marcasite-type RuSb2: theory against experiment

### Direct gap
| source | value | notes |
|---|---|---|
| r2SCAN, corrected for spin-orbit coupling | 0.61 eV | calculated |
| mBJ | 0.57 eV | calculated |
| optB88-vdW | 0.45 eV | calculated |
| HSE06 | 0.90 eV | calculated |
| G0W0@r2SCAN, on the r2SCAN structure | 0.91 eV | calculated |
| r2SCAN+D4 | 0.60 eV | calculated |
| HSE06, on the r2SCAN structure | 0.90 eV | calculated |
| PBE0, on the r2SCAN structure | 1.52 eV | calculated |
| r2SCAN | 0.61 eV | calculated |
| HSE06, corrected for spin-orbit coupling | 0.93 eV | calculated |
| BEEF-vdW | 0.47 eV | calculated |
| PBE0 | 1.56 eV | calculated |
| HSE06 with spin-orbit coupling, on the r2SCAN structure | 0.91 eV | calculated |
| LAK, on the r2SCAN structure | 0.69 eV | calculated |
| expt. | 0.79 eV | smallest direct gap, orthorhombic marcasite-type, single crystal, along c, infrared reflectivity |

### Formation energy
| source | value | notes |
|---|---|---|
| RPBE | -0.208 eV/atom | calculated |
| PBEsol | -0.257 eV/atom | calculated |
| LDA | -0.257 eV/atom | calculated |
| PET-MAD-S 1.6 (machine-learned potential) | -0.278 eV/atom | calculated |
| HSE06+D3 | -0.505 eV/atom | calculated |
| PBE | -0.225 eV/atom | calculated |
| LAK | -0.248 eV/atom | calculated |
| r2SCAN | -0.286 eV/atom | calculated |
| HSE06 | -0.439 eV/atom | calculated |
| BLYP | -0.093 eV/atom | calculated |
| PBE0 | -0.473 eV/atom | calculated |
| r2SCAN-L | -0.228 eV/atom | calculated |
| r2SCAN+rVV10 | -0.296 eV/atom | calculated |
| r2SCANh | -0.371 eV/atom | calculated |
| expt. | -50.4 kJ/mol, or -0.174 eV per atom | formation enthalpy, by direct synthesis calorimetry |

### Band gap
| source | value | notes |
|---|---|---|
| r2SCAN+rVV10, corrected for spin-orbit coupling | 0.17 eV | calculated |
| HSE06 | 0.49 eV | calculated |
| LDA | 0.00 eV | calculated |
| revTPSS | 0.00 eV | calculated |
| r2SCAN0 | 1.25 eV | calculated |
| r2SCANh, on the r2SCAN structure | 0.57 eV | calculated |
| r2SCAN with spin-orbit coupling, on the r2SCAN structure | 0.17 eV | calculated |
| vdW-DF-cx | 0.00 eV | calculated |
| HLE17, on the r2SCAN structure | 0.07 eV | calculated |
| r2SCAN | 0.15 eV | calculated |
| BEEF-vdW | 0.07 eV | calculated |
| HSE06 with spin-orbit coupling, on the r2SCAN structure | 0.52 eV | calculated |
| PBE | 0.00 eV | calculated |
| PBEsol | 0.00 eV | calculated |
| expt. | 0.3 eV | powder, 300 K, thermal activation of conductivity |